TaNi2Al3 (P4/mmm) was studied in PET-OMat-S (machine-learned potential), where its volume equals 13.6 Å³/atom.
Within PBEsol, VZnCd2Sn3 (C2/m) (remark: not the ground state) is found to have a volume of 21.9 Å³/atom.
Within r2SCAN, cubic Li2CaIn (#225) is found to have a volume of 22.1 Å³/atom.
orthorhombic Bi2O2S (#58) was studied in HSE06, where its volume equals 17.8 Å³/atom.
hexagonal Si2Te3 (#178) was studied in HSE06, where its volume equals 38.4 Å³/atom.
Within r2SCAN, tetragonal BaCo2GeAs (#107) is found to have a volume of 19.9 Å³/atom.
Within r2SCAN-L, omeiite (OsAs2) (Pnnm) is found to have a volume of 17.4 Å³/atom. Experimentally, OsAs2 (Pnnm) has a volume of 16.82 Å³/atom (diffraction).
tetragonal Mg5HgGa2 (#140) was studied in r2SCAN, where its volume equals 20.5 Å³/atom.
tetragonal TiV5C4 (#83) was studied in PBEsol, where its volume equals 9.2 Å³/atom.
trigonal Rb3SrPb2F9 (#164) was studied in r2SCAN, where its volume equals 21.9 Å³/atom.
monoclinic Ca3Se2S (#6) was studied in PBEsol, where its volume equals 28.2 Å³/atom.
monoclinic Zr2TeSeS2 (#10) (superlattice, 2/2 stacking) was studied in r2SCAN+D3(BJ), where its volume equals 25.8 Å³/atom.
Within r2SCAN, a random alloy of Si0.933W0.067C (F-43m) is found to have a volume of 10.6 Å³/atom.
Within r2SCAN, Hf3Si2 (P4/mbm) (+1% biaxial strain in the (001) plane) is found to have a volume of 18.1 Å³/atom.
Within r2SCAN+rVV10, triclinic C10H12AgF3N2O2 (#2) is found to have a volume of 9.3 Å³/atom.
Within r2SCAN, Pd2InTe (P21/c) is found to have a volume of 21.0 Å³/atom.
InB3N4 (P-43m) was studied in PBEsol, where its volume equals 8.0 Å³/atom.
Within PBEsol, alpha-cristobalite GeO2 (P41212) (remark: doubtful) is found to have a volume of 14.9 Å³/atom. When GeO2 (P42/mnm) is measured, the volume is 9.26 Å³/atom (diffraction).
monoclinic YAl3Se6 (#15) was studied in r2SCAN+rVV10, where its volume equals 25.4 Å³/atom.
Within r2SCAN+rVV10, monoclinic OsIBr3 (#9) is found to have a volume of 29.5 Å³/atom.
Within r2SCAN+rVV10, ZrTe5 (Cmcm) is found to have a volume of 33.9 Å³/atom.
Within r2SCAN+rVV10, orthorhombic Ca2SBr2 (#62) is found to have a volume of 25.6 Å³/atom.
Within optB86b-vdW, tetragonal Cu2GeSb2S6 (#112) is found to have a volume of 23.8 Å³/atom.
Within r2SCAN, rhombohedral Na8GeSi6O18 (#166) is found to have a volume of 11.4 Å³/atom.
Within r2SCAN, rhombohedral Li3AgU3Se8 (#166) is found to have a volume of 24.7 Å³/atom.
monoclinic WAl4 (#8) was studied in vdW-DF-cx, where its volume equals 16.0 Å³/atom.
tetragonal Mg4ZnGa3 (#123) was studied in r2SCAN, where its volume equals 18.2 Å³/atom.
GaAlNP (P3m1) (-1.5% uniaxial strain along [11-20]) was studied in optB88-vdW, where its volume equals 15.6 Å³/atom.
KCu2HfBr8 (P-1) was studied in r2SCAN+rVV10, where its volume equals 29.9 Å³/atom.
1T-HfSe2 (+2% uniaxial strain parallel to [0001]) was studied in rev-vdW-DF2, where its volume equals 25.3 Å³/atom.
L10 MnAl was studied in HSE03 (remark: doubtful), where its volume equals 15.3 Å³/atom.
monoclinic CuP2 (#14) was studied in rVV10, where its volume equals 16.8 Å³/atom. Experimentally, it has a volume of 16.14 Å³/atom (diffraction).